Simulation summary

In experiments on unstrained SiSe2 (Ibam), the volume is 28.25 Å³/atom (diffraction). silicon diselenide (space group I$\bar{4}$2d) (+1.2% biaxial strain in the (001) plane) was studied in r2SCAN, where its average volume per atom equals 26.7 Å^3/atom.
ordered Hf$_{0.5}$Zr$_{1.5}$C (space group Cmmm) was studied in r2SCAN, where its average volume per atom equals 17.2 Å^3/atom.
Within r2SCAN, Mn2CoIn (space group Imm2) is found to have an average volume per atom of 15.1 Å^3/atom.
Within HISS, Sn$_2$AgNi$_3$Sb (space group Cm) (+3% biaxial strain in the (100) plane) is found to have an average volume per atom of 17.4 Å^3/atom.
Experimentally, RhAs (Pnma) has a volume of 15.09 Å³/atom (diffraction). cherepanovite (rhodium monoarsenide) was studied in PBEsol, where its average volume per atom equals 15.4 Å^3/atom.
Within vdW-DF-cx, ordered In$_{0.5}$Al$_{0.5}$N (space group I$\bar{4}$2d) (-1% uniaxial strain along [001]) is found to have an average volume per atom of 12.9 Å^3/atom.
Within r2SCAN, K$_2$AgCr$_2$O$_8$·2H$_2$O (space group P$\bar{1}$) is found to have an average volume per atom of 12.8 Å^3/atom.
NiIr$_6$Co$_2$ (space group Fmmm) was studied in PET-OMat-S (machine-learned potential), where its average volume per atom equals 13.4 Å^3/atom.
Sr2CaLaIr (space group P4/mmm) was studied in AM05, where its average volume per atom equals 39.2 Å^3/atom.
AgRbF$_2$ (space group R$\bar{3}$m) was studied in PET-MAD-S 1.6 (machine-learned potential), where its average volume per atom equals 24.6 Å^3/atom.
Within r2SCAN, AlTlPAs (space group Pmm2) is found to have an average volume per atom of 25.0 Å^3/atom.
Experiment gives SiO2 (P3221) a volume of 12.57 Å³/atom (diffraction). silica (space group Pnma) was studied in r2SCAN, where its average volume per atom equals 8.4 Å^3/atom.
PtHf$_3$N (space group Cmcm) was studied in r2SCAN, where its average volume per atom equals 16.4 Å^3/atom.
NaEu2Se3 (space group Immm) was studied in r²SCAN+rVV10, where its average volume per atom equals 27.0 Å^3/atom.
Within r2SCAN, Bi$_2$K$_5$Sb$_2$ (space group C2/m) is found to have an average volume per atom of 41.3 Å^3/atom.
Within r²SCAN+rVV10, MoCu$_3$Te$_4$ (space group P$\bar{4}$3m) is found to have an average volume per atom of 25.3 Å^3/atom.